At the r2SCAN+rVV10 level, non-crystalline Ge₁₁As₃₀Te₄₃S₁₆ (remark: a learned potential made the glass) shows a vibrational entropy at 300 K of 5.12 k_B per atom and a ZPE of 26.0 meV per atom.
According to DFT (PBEsol), rhombohedral lanthanum rhodium hydride LaRhH₆ in R-3m, #166 has a lowest optical phonon frequency at Γ (imaginary shown as negative) of 84.90 cm^-1, an average linear thermal expansion coefficient at 300 K of 15.56 ×10⁻⁶ K⁻¹, a linear thermal expansivity normal to the c-axis at 300 K of 17.52 ×10⁻⁶ K⁻¹, a linear expansion coefficient α_∥c at 300 K of 11.63 ×10⁻⁶ K⁻¹, a Grüneisen constant γ at 300 K of 1.536 and a C_p at 300 K of 93.60 J/(mol K).
At the r2SCAN meta-GGA level, rhombohedral intermetallic Zr₂V₃Al in R-3m, #166 shows an E_above_hull of 64 meV per atom, a crystal binding energy relative to isolated atoms of 4.97 eV atom⁻¹, a DOS at E_F of 0.96 per eV per atom, an unenhanced Sommerfeld coefficient γ of 13.50 mJ/(mol K²) and a mass per unit volume of 5.74 g cm⁻³.
According to r2SCAN meta-GGA, MgIrGa4 in Pmma has an E_above_hull of 36 meV per atom, a crystal binding energy relative to isolated atoms of 3.70 eV atom⁻¹, a DOS at E_F of 0.17 per eV per atom, an unenhanced Sommerfeld coefficient γ of 2.46 mJ/(mol K²), a mass per unit volume of 8.01 g cm⁻³ and a ΔE_f with SOC of -0.326 eV atom⁻¹.
At the r2SCAN meta-GGA level, Li6U2ZrN6 in P-31m shows an E_above_hull of 33 meV per atom, a crystal binding energy relative to isolated atoms of 4.82 eV atom⁻¹, a DOS at E_F of 0.38 per eV per atom, an unenhanced Sommerfeld coefficient γ of 13.3 mJ/(mol K²), a mass per unit volume of 6.87 g cm⁻³ and a ΔE_f with SOC of -1.177 eV atom⁻¹.
According to r2SCAN+U, monoclinic FeSrTeO₆ in C2, #5 has a S_vib(50 K) of 13.5 J/(mol K), a S_vib(100 K) of 46.8 J/(mol K), a S_vib(200 K) of 116.1 J/(mol K), a S_vib(298 K) of 176.4 J/(mol K), a S_vib(600 K) of 309.6 J/(mol K) and a S_vib(1000 K) of 418.5 J/(mol K).
When Sr2IrO4 (I41/acd) is measured, the bulk modulus is 162 GPa (20 K, synchrotron powder XRD in a diamond anvil cell with helium). At the r2SCAN meta-GGA level, Sr2IrO4 in I41/acd shows a bulk modulus B at 300 K of 136 GPa, a constant-pressure heat capacity at 300 K of 149.8 J/(mol K), a specific heat (300 K) of 0.347 J/g·K and an electronic specific heat C_el of 2.1 J/(mol K).
According to self-consistent phonons (a learned potential corrected by r2SCAN, on DFT's structure as the potential relaxed it when warm), triclinic Ba₃Sb₂O₆ in P-1, #2 has a S_vib (300 K, SCPH, r2SCAN-corrected MLIP) of 342 J/(mol K), a vibrational contribution to the free energy at 300 K by SCPH with an interatomic potential corrected to the r2SCAN level of -6.6 meV per atom and a vibrational anharmonicity σ at 300 K calculated by SCPH with an r2SCAN-corrected machine-learning force field of 0.28.
At the r2SCAN meta-GGA level, orthorhombic intermetallic ScHfCu₁₀ in Pmmm, #47 shows an E_above_hull of 68 meV per atom, a crystal binding energy relative to isolated atoms of 4.19 eV atom⁻¹, a DOS at E_F of 0.66 per eV per atom, an unenhanced Sommerfeld coefficient γ of 18.6 mJ/(mol K²), a mass per unit volume of 8.77 g cm⁻³ and a ΔE_f with SOC of -0.082 eV atom⁻¹.
According to r2SCAN meta-GGA, cubic intermetallic Sr₂Pb in Fm-3m, #225 has a lowest optical phonon frequency at Γ (imaginary shown as negative) of 90.71 cm^-1, an average linear thermal expansion coefficient at 300 K of 15.70 ×10⁻⁶ K⁻¹, a Grüneisen constant γ at 300 K of 1.271, a C_p at 300 K of 75.09 J/(mol K) and a S at 298.15 K of 149.49 J/(mol K).
According to r2SCAN meta-GGA, orthorhombic intermetallic TiNb₁₄Ir in Cmmm, #65 has an E_above_hull of 30 meV per atom, a crystal binding energy relative to isolated atoms of 6.48 eV atom⁻¹, a DOS at E_F of 1.16 per eV per atom, an unenhanced Sommerfeld coefficient γ of 43.8 mJ/(mol K²), a mass per unit volume of 9.07 g cm⁻³ and a ΔE_f with SOC of -0.111 eV atom⁻¹.
At the r2SCAN+rVV10 level, SrPtBi in P-6m2 shows an E_above_hull of 42 meV per atom, a crystal binding energy relative to isolated atoms of 4.36 eV atom⁻¹, a DOS at E_F of 0.44 per eV per atom, an unenhanced Sommerfeld coefficient γ of 3.09 mJ/(mol K²), a mass per unit volume of 9.89 g cm⁻³ and a ΔE_f with SOC of -0.771 eV atom⁻¹.
At the r2SCAN meta-GGA level, Zn-alloyed Cu₄Al (Zn site fraction 1/4 on the Al sublattice) shows a relative volume of formation of -0.744 %, an enthalpy of formation from the elements of -0.0886 eV/atom and an energy relative to the lowest-energy decomposition products of 0.044 eV/atom.
According to PBEsol+DMFT, hexagonal VWS₂Se₂ in P-6m2, #187 has an electronic specific-heat coefficient γ of 13.614 mJ/(mol K²).
According to r2SCAN meta-GGA, trigonal copper scandium indium oxide Cu₂ScInO₄ in P-3m1, #164 has a constant-volume heat capacity at 50 K of 35.2 J/(mol K), a constant-volume heat capacity at 100 K of 73.6 J/(mol K), a constant-volume heat capacity at 200 K of 128.8 J/(mol K), a constant-volume heat capacity at 298 K of 158.4 J/(mol K), a constant-volume heat capacity at 600 K of 187.2 J/(mol K) and a constant-volume heat capacity at 1000 K of 195.2 J/(mol K).
At the PBEsol+DMFT level, tetragonal lead vanadium oxide Pb₂VO₄ in I4/mmm, #139 shows an electronic specific-heat coefficient γ of 35.721 mJ/(mol K²).
At the r2SCAN+rVV10 level, Mg2In2Se4S in P-3m1 shows a constant-volume heat capacity at 50 K of 74.7 J/(mol K), a constant-volume heat capacity at 100 K of 146.7 J/(mol K), a constant-volume heat capacity at 200 K of 198.0 J/(mol K), a constant-volume heat capacity at 298 K of 211.5 J/(mol K), a constant-volume heat capacity at 600 K of 221.4 J/(mol K) and a constant-volume heat capacity at 1000 K of 223.2 J/(mol K).
According to r2SCAN meta-GGA, monoclinic yttrium nickel silicide YNi₈Si₃ in C2/c, #15 has an E_above_hull of 2 meV per atom, a crystal binding energy relative to isolated atoms of 5.18 eV atom⁻¹, a DOS at E_F of 0.68 per eV per atom, an unenhanced Sommerfeld coefficient γ of 19.3 mJ/(mol K²) and a mass per unit volume of 7.42 g cm⁻³.
At the PBEsol+DMFT level, tetragonal lanthanum cobalt lead nitride LaCoPbN in P4/nmm, #129 shows an electronic specific-heat coefficient γ of 16.908 mJ/(mol K²).
According to r2SCAN meta-GGA, tetragonal intermetallic Sc₂IrPt in P4/mmm, #123 has an E_above_hull of 25 meV per atom, a crystal binding energy relative to isolated atoms of 6.41 eV atom⁻¹, a DOS at E_F of 0.41 per eV per atom, an unenhanced Sommerfeld coefficient γ of 3.88 mJ/(mol K²), a mass per unit volume of 11.56 g cm⁻³ and a ΔE_f with SOC of -1.172 eV atom⁻¹.
According to r2SCAN+rVV10, tetragonal nickel tungsten selenide Ni₂WSe₄ in I-42m, #121 has a constant-volume heat capacity at 50 K of 60.9 J/(mol K), a constant-volume heat capacity at 100 K of 111.3 J/(mol K), a constant-volume heat capacity at 200 K of 151.9 J/(mol K), a constant-volume heat capacity at 298 K of 163.8 J/(mol K), a constant-volume heat capacity at 600 K of 171.5 J/(mol K) and a constant-volume heat capacity at 1000 K of 173.6 J/(mol K).
According to r2SCAN meta-GGA, orthorhombic chromium manganese iridium nitride Cr₂MnIrN in Pmm2, #25 has an E_above_hull of 132 meV per atom, a crystal binding energy relative to isolated atoms of 4.83 eV atom⁻¹, a DOS at E_F of 0.77 per eV per atom, an unenhanced Sommerfeld coefficient γ of 9.05 mJ/(mol K²), a mass per unit volume of 10.1 g cm⁻³ and a ΔE_f with SOC of -0.402 eV atom⁻¹.
According to r2SCAN meta-GGA, tetragonal intermetallic NbPd₈ in I4/mmm, #139 has an E_above_hull of 0.0 meV per atom, a crystal binding energy relative to isolated atoms of 4.66 eV atom⁻¹, a DOS at E_F of 0.64 per eV per atom, an unenhanced Sommerfeld coefficient γ of 13.59 mJ/(mol K²) and a mass per unit volume of 11.57 g cm⁻³.
At the PBEsol+DMFT level, cubic intermetallic RhZn₇ in Fm-3m, #225 shows an electronic specific-heat coefficient γ of 5.832 mJ/(mol K²).
At the r2SCAN meta-GGA level, Sc3TiAs4 in Cmmm shows an E_above_hull of 32 meV per atom, a crystal binding energy relative to isolated atoms of 4.96 eV atom⁻¹, a DOS at E_F of 0.32 per eV per atom, an unenhanced Sommerfeld coefficient γ of 6.00 mJ/(mol K²) and a mass per unit volume of 5.12 g cm⁻³.
According to r2SCAN+rVV10, rhombohedral yttrium bismuth telluride Y₂BiTe in R-3m, #166 has an E_above_hull of 8 meV per atom, a crystal binding energy relative to isolated atoms of 4.80 eV atom⁻¹, a DOS at E_F of 0.40 per eV per atom, an unenhanced Sommerfeld coefficient γ of 3.76 mJ/(mol K²), a mass per unit volume of 7.10 g cm⁻³ and a ΔE_f with SOC of -1.349 eV atom⁻¹.
According to r2SCAN meta-GGA, hexagonal zirconium nickel germanide ZrNi₆Ge₆ in P6/mmm, #191 has an E_above_hull of 70 meV per atom, a crystal binding energy relative to isolated atoms of 4.71 eV atom⁻¹, a DOS at E_F of 0.70 per eV per atom, an unenhanced Sommerfeld coefficient γ of 21.3 mJ/(mol K²) and a mass per unit volume of 8.46 g cm⁻³.
According to r2SCAN meta-GGA, hexagonal Zr₂CP in P6₃/mmc, #194 has an E_above_hull of 38 meV per atom, a crystal binding energy relative to isolated atoms of 6.84 eV atom⁻¹, a DOS at E_F of 0.42 per eV per atom, an unenhanced Sommerfeld coefficient γ of 3.96 mJ/(mol K²) and a mass per unit volume of 5.91 g cm⁻³.
At the r2SCAN meta-GGA level, monoclinic intermetallic Ca₃Zn₂Al₄ in C2/m, #12 shows an E_above_hull of 28 meV per atom, a crystal binding energy relative to isolated atoms of 2.94 eV atom⁻¹, a DOS at E_F of 0.33 per eV per atom, an unenhanced Sommerfeld coefficient γ of 7.02 mJ/(mol K²) and a mass per unit volume of 3.01 g cm⁻³.
Measurements on As4S4 (C2/c) find a standard entropy of 63.5 J/(mol K) for AsS (β, 298.15 K). According to r2SCAN+rVV10, monoclinic As₄S₄ in C2/c, #15 has a S_vib(50 K) of 48.8 J/(mol K), a S_vib(100 K) of 104.8 J/(mol K), a S_vib(200 K) of 198.4 J/(mol K), a S_vib(298 K) of 267.2 J/(mol K), a S_vib(600 K) of 398.4 J/(mol K) and a S_vib(1000 K) of 499.2 J/(mol K).
At the r2SCAN meta-GGA level, monoclinic zirconium cobalt boride ZrCo₂B₂ in P2₁/m, #11 shows an E_above_hull of 120 meV per atom, a crystal binding energy relative to isolated atoms of 6.02 eV atom⁻¹, a DOS at E_F of 0.48 per eV per atom, an unenhanced Sommerfeld coefficient γ of 5.60 mJ/(mol K²) and a mass per unit volume of 7.44 g cm⁻³.
At the r2SCAN, harmonic, at constant volume level, LiGaGe-type ZnLiSb (element: Li) shows a lattice specific heat at 298 K in the harmonic approximation (r2SCAN) of 71.1 J/(mol K).